r2SCAN run on Ba2Sr3Pd (Immm, No. 71), biaxially strained by -1.6% in the (001) plane finished: lattice parameter a = 4.430 angstrom, unit-cell parameter b = 5.950 angstrom, unit-cell edge length c = 22.77 angstrom, density = 3.562 g/cc, mean nearest-neighbor separation = 3.471 angstrom, smallest first-neighbour distance of barium = 4.401 angstrom
r²SCAN+rVV10 run on RbSiSe3 (P-1, No. 2) finished: calculated minimum direct energy gap = 1.95 eV
PBEsol run on BaMn2PAs (I4mm, No. 107) finished: total magnetic moment per atom = 0.60 Bohr magnetons per atom
r2SCAN run on Hf2NiIr5 (Pbam, No. 55) finished: average QTAIM charge of Hf = 1.86 e, average QTAIM charge of Ni = -0.08 e, average QTAIM charge of Ir = -0.73 e
r2SCAN run on CuCrO2 (Cmcm, No. 63) finished: max. atomic spin moment m_s = 2.675 μB; vs observed: CuCrO2 (R-3m): ordered moment = 2.8 μB (for Cr, give or take 0.2, the largest moment of an elliptical helix, at 5 K, by neutron diffraction, on a single crystal)
PBEsol run on CaSO4 (I4_1/a, No. 88), in the unit cell of CaSeO4 finished: min. optical phonon freq. at Γ (imag. as negative) = 111.0 cm-1, average electronic part of the relative permittivity = 2.919, long-wavelength refractive index n_∞ averaged over polarisation directions = 1.708, birefringence n_∥ − n_⊥ relative to the optic axis = -0.016; vs observed: unstrained CaSO4 (anhydrite, Cmcm): electronic permittivity = 2.5 (polycrystal, at optical frequencies), refractive index = 1.575, size of the birefringence = 0.044 (at 589 nm, gamma minus alpha)
r²SCAN+SOC run on Pt5TlAs (P4/mmm, No. 123) (remark: The undoped crystal's own electrons and holes change the coefficient by 10 μV/K or more up to 10²⁰ per cm³ at 300 K, up to 10²¹ at 600 K and up to 10²¹ at 900 K, and the second set's often at heavier doping and lower temperature too. Those values, of which some even have their sign reversed, hang on the overlap, and on giving electrons and holes the same relaxation time. r2SCAN can close a real gap. HSE06 gives these bands no gap) finished: undoped conductivity σ divided by scattering time τ at 300 K = 160 ×10¹⁸ per Ω m s, undoped conductivity σ divided by scattering time τ at 600 K = 160 ×10¹⁸ per Ω m s, undoped conductivity σ divided by scattering time τ at 900 K = 170 ×10¹⁸ per Ω m s
r2SCAN run on VMoRhPt (Pmmm, No. 47) finished: average Bader volume of V = 9.5 Å^3, average Bader volume of Mo = 13.7 Å^3, average Bader volume of Rh = 15.6 Å^3, average Bader volume of Pt = 18.2 Å^3
PBEsol run on CsRb2InBr3Cl (Pm, No. 6), biaxially strained by -0.8% in the (001) plane finished: volume per atom = 38.9 Å³/atom
r²SCAN+U run on Fe2O(BO3) (P2_1/c, No. 14) finished: shortest B–O distance = 1.35 angstrom, shortest Fe–O distance = 1.98 angstrom
PBEsol run on ScGaN2 (R-3m, No. 166) finished: CBM effective mass = 0.34 m_0
PBEsol run on MgTaN2 (R-3m, No. 166) finished: ΔH_f = -1.21 eV per atom
r²SCAN+rVV10 run on Rb3K2AuSb2 (R-3m, No. 166) finished: ΔH_f = -0.60 eV per atom
r²SCAN+D3(BJ)-ATM+SOC run on LaIrRhAs2(100) surface (P4/nmm, No. 129), 4.3 Å thick film finished: calculated E_g = 0.00 eV
r2SCAN run on Cs3Ag2AcF9 (P-3m1, No. 164) finished: volume per atom = 20.4 Å³/atom
r²SCAN+rVV10 run on 1L HfSe2/RuAl(110) finished: unrelaxed W_sep = 1.115 J m⁻², interfacial spacing = 2.454 angstrom, work function Φ of the contact = 4.864 eV, vacuum level change (sheet-covered minus bare surface) = 0.003 eV